| Compound | Symmetry | System | Theory | Remark | Result |
|---|---|---|---|---|---|
| BaNi2Sb2 | P21/m | - | r2SCAN | - | Vzz at the Ba nucleus 2.07 ×10²¹ V/m²; (Vxx − Vyy)/Vzz at the Ba site 0.03; magnitude of CQ(Ba) 11.8 MHz; Ba NQR frequency ν_NQR (highest line) 5.92 MHz |
| Co1 Ga1 La1 | C2/m | - | r2SCAN | - | shear elastic modulus 32.8 GPa; modulus of elasticity 83.4 GPa; lateral contraction ratio ν 0.27; ρ 7.41 g/cm^3; modulus of hydrostatic compression 54.8 GPa; elastic anisotropy (universal index) 3.7 |
| Ba4MgIn2 | R-3m | - | r2SCAN | - | bulk modulus 18 GPa |
| Sc2 Zr1 | C2/c | - | r2SCAN | - | Fermi-level density of states 1.10 per eV per atom |
| Cs1 Sc4 Si1 Te4 | R-3m | - | r²SCAN+rVV10 | - | ρ 5.07 g/cm^3; E_compound − E_competing phases 36 meV atom⁻¹; cohesive energy (E_coh) 4.54 eV per atom; density of states at the Fermi level 0.30 per eV per atom |
| Hf1 Ti3 | P63/mmc | - | r2SCAN | - | net magnetic moment μ 0.00 μB per atom |
| Br6 Li1 Pt1 Rb1 | P312 | - | r²SCAN+rVV10 | - | distance to the convex hull 83 meV atom⁻¹; cohesive energy (E_coh) 2.95 eV per atom; ρ 4.36 g/cm^3; formation energy with SOC -1.002 eV per atom |
| Ga1 Mg1 Pd5 | P4/mmm | neutral Pd vacancy defect (11-fold site), 28-atom cell, from the pure elements | rev-vdW-DF2 | doubtful: it includes the strain energy of another functional's geometry | formation energy 0.94 eV |
| Ca1 H2 Mn2 Na1 O12 P3 | C2/c | - | r²SCAN+U | - | B/G 2.20; longitudinal sound velocity vL 6.61 km s⁻¹; shear-wave speed cs 3.52 km s⁻¹; average sound velocity 3.93 km s⁻¹; Debye temperature 522 K; theoretical minimum κL 1.5 W m⁻¹ K⁻¹ |
| Au6 Ca1 Y2 | P6/mmm | - | r2SCAN | - | cell volume per atom 21.9 Å³/atom |
| EuErRuH6 | F-43m | - | r2SCAN | 4f moments left out | maximum local magnetic moment 6.66 μ_B; magnetic polarization J 0.91 T; absolute value of the spin polarization at EF 28 %; min(E_non-FM) − EFM 22 meV per magnetic atom |
| non-crystalline Al–Hf–O (25 at.% Al, 12.5 at.% Hf and 62.5 at.% O) | - | Mo incorporated on the Al site, mean over sites | HSE06 | this method missed its lab check; a learned potential made the glass; often inside a band | vertical defect level above Ev, charge state 0 to -1 5.75 eV; vertical charge transition level below the CBM, charge 0 to -1 -0.02 eV |
| Ga2 Hf2 Ti1 | P4/mbm | - | r2SCAN | - | electronic density of states N(EF) with SO coupling 0.58 per eV per atom |
| Co3 Y1 Zr2 | P4/mmm | - | r2SCAN | metallic, and in good metals electrons carry most of the heat | B/G 1.75; longitudinal sound velocity vL 5.32 km s⁻¹; shear-wave speed cs 3.03 km s⁻¹; average sound velocity 3.37 km s⁻¹; Debye temperature 387 K; theoretical minimum κL 0.94 W m⁻¹ K⁻¹ |
| Ru1 Ta1 V1 W1 | P4mm | -4.5% uniaxial strain along [110], other dimensions held | HSE06 | without LO-TO splitting | top zone-centre optical mode 335 cm^-1 |
| Ca2 Pd2 Sr1 | P4/mbm | - | r2SCAN | - | magnitude of CQ(Ca) 2.69 MHz; Ca NQR frequency ν_NQR (highest line) 0.577 MHz; Vzz at the Pd nucleus -7.28 ×10²¹ V/m²; (Vxx − Vyy)/Vzz at the Pd site 0.79; magnitude of CQ(Pd) 116 MHz; Pd NQR frequency ν_NQR (highest line) 31.8 MHz |
| Cl5 Fr1 K4 | Immm | - | r²SCAN+rVV10 | - | distance to the convex hull 37 meV atom⁻¹; ρ 2.77 g/cm^3; formation energy with SOC -2.247 eV per atom |
| Cl5 Gd2 I1 | Pm | - | an estimate of Ce³⁺'s light (PBEsol ΔSCF and a learned potential's force constants) | - | estimated ΔE_Stokes(Ce³⁺) 0.25 eV; estimated FWHM of each of the two Ce³⁺ emission bands at 300 K 192 meV |
| cobalt(III) oxide | I-4m2 | - | r²SCAN+U+rVV10 | - | formation energy from the elements -0.89 eV per atom |
| Hf3Mn2Ru | Cmmm | - | r²SCAN+SOC | - | magnetocrystalline anisotropy coefficient 0.29 MJ/m³; magnetic anisotropy field HK 3.0 T; hardness parameter κ 2.48; theoretical (BH)_max 12 kJ/m³; spin part of the magnetisation 0.24 T |
| CoCu8 | I4/mmm | - | r2SCAN | - | formation energy from the elements 0.05 eV per atom |
| Br6 Rb1 Sc1 Ti1 | C2/c | - | r²SCAN+U+rVV10 | - | Ti atomic magnetic moment μ(Ti) 1.62 μ_B |
| As2 Ga1 Li1 Na2 | Cmce | (130) slab, outermost layer Na, subsurface As, Na, LiGa, As, Na and As, from the bulk band edges | r2SCAN | - | E_vac − E_CBM 1.84 eV |
| Ca1 Cu4 Ga8 | I4/mmm | - | r2SCAN | - | resistivity × MFP, worst axis 15.4 ×10⁻¹⁶ Ω m² |
| Cl6 K3 Mg1 Na1 | R-3c | - | r²SCAN+rVV10 | - | cell volume per atom 25.5 Å³/atom |
| huntite-type gadolinium gallium borate | - | - | r2SCAN | - | Vzz at the Gd nucleus -10.0 ×10²¹ V/m²; (Vxx − Vyy)/Vzz at the Gd site 0.00; magnitude of CQ(Gd) 309 MHz; Gd NQR frequency ν_NQR (highest line) 154 MHz; Vzz at the Ga nucleus -1.18 ×10²¹ V/m²; (Vxx − Vyy)/Vzz at the Ga site 0.26 |
| Ag2 Al1 Hf2 Sc1 Se8 | P2221 | - | HSE06 | - | theoretical minimum direct energy gap 1.27 eV; theoretical band gap with SOC 1.14 eV; ρ 6.15 g/cm^3; E_compound − E_competing phases 46 meV atom⁻¹ |
| Ti2VMo2 | - | (0001) film, about 14 Å thick (on the ordered crystal's own axes) | HSE06 | - | theoretical energy gap 0.00 eV |
| K2 Se5 Sn2 | C2/c | at 300 K | r²SCAN+rVV10 | - | 100 × F_cubic/F_harmonic at classical thermal displacements 21; Γ_4ph as a percentage of Γ_total for heat-carrying phonons 13; percentage contribution of tunneling to thermal conductivity 24 |
| Ca3InO | Pm-3m | - | PBEsol | without LO-TO splitting | top zone-centre optical mode 273 cm^-1 |
| Ge3Sb4O12 | I-43d | holes | HSE06+SOC | - | 900 K Seebeck coefficient when doped to 1e+18 carriers per cubic centimeter 768 μV K⁻¹; 900 K Seebeck coefficient when doped to 1e+19 carriers per cubic centimeter 569 μV K⁻¹; 900 K Seebeck coefficient when doped to 1e+20 carriers per cubic centimeter 371 μV K⁻¹; 900 K Seebeck coefficient when doped to 1e+21 carriers per cubic centimeter 172 μV K⁻¹ |
| Cu4 F8 K1 | C2/m | - | r2SCAN | - | net magnetic moment μ 0.23 μB per atom |